VCo3 (P6/mmm, Z = 6, diffraction) | measured | unit-cell volume 269.1 Å³, or 11.21 Å³ per atom
Li4BH10N3 (I213, 144 atoms per cell, 293 K, diffraction) | measured | unit-cell volume 1218 Å³, or 8.46 Å³ per atom